First-principles data

Crystal & Symmetry & Case & Functional & Result & experimental value \\
\hline
LiNdO2 & P-4m2 & - & r2SCAN meta-GGA & crystal density 5.88 g/cm3; decomposition energy (negative if stable) 90 meV atom⁻¹ & - \\
MgPd5In3Si & R3m & - & DFT (PBEsol) & crystal density 9.54 g/cm3; density of states at the Fermi level 0.32 per eV per atom & - \\
BiIrTe & P213 & - & r2SCAN meta-GGA & computed minimum direct band gap 1.00 eV & - \\
wurtzite boron monophosphide & P63mc & +2.4% biaxial strain in the (11-20) plane & DFT-LDA & electron band mass 0.34 m_e & unstrained BP (zincblende, F-43m): electron mass 0.67 m_e (300 K) \\
NaGaIrO5 & C2/c & - & r2SCAN+rVV10 & mean atomic volume 12 Å3/atom & - \\
O3-NaCoO2 & R-3m & at 2.5 GPa & PET-OMAD-S (machine-learned potential) & average κL at 300 K 33.54 W/m·K; lattice thermal conductivity perpendicular to the c axis at 300 K 44.08 W/m·K; κL,c(300 K) 12.44 W/m·K; orientation-averaged phonon thermal conductivity at 300 K for isotopically pure material 33.56 W/m·K & NaCoO2 (R-3m) at ambient pressure: thermal conductivity 37 W/(m K) (in the basal plane, 300 K) \\
monoclinic Cs2TlBr3 & C2/m & - & DFT (PBE) & crystal density 4.25 g/cm3; decomposition energy (negative if stable) 8 meV atom⁻¹; cohesive energy 2.75 eV/atom & - \\
cubic NaAg2BiF6 & Fm-3m & - & HSE06 hybrid DFT & computed minimum direct band gap 3.61 eV & - \\
trigonal ScYGaN3 & P3m1 & on the lattice of ScInGaN3 & PET-MAD-S 1.6 (machine-learned potential) & isotropic shear modulus μ (Hill approximation) 123.8 GPa; polycrystalline Young's modulus (Hill) 317.4 GPa; C11 433.3 GPa; C12 176.5 GPa; C13 131.1 GPa; C33 442.5 GPa & - \\
monoclinic Li2CrO3 & C2/c & double counting: following, kelvin: 600 & PBEsol+DMFT at 600 K, paramagnetic & computed energy gap of the paramagnetic state from dynamical mean-field theory 1.0 eV; maximum persistent local magnetic moment along one axis in the paramagnetic state (DMFT) 1.9 μ_B; maximum DMFT instantaneous local moment √⟨m_z²⟩ 2.31 μ_B & - \\
tetragonal B3N2As & I-4m2 & +1.6% biaxial strain in the (001) plane, other dimensions held & GFN1-xTB (tight binding) & strain energy Es 8.330 meV atom⁻¹; average in-plane stress (tensile positive) 9.752 GPa & - \\
rhombohedral MnVF6 & R-3 & - & r2SCAN meta-GGA & crystal density 3.54 g/cm3; decomposition energy (negative if stable) -19 meV atom⁻¹; cohesive energy 4.73 eV/atom & - \\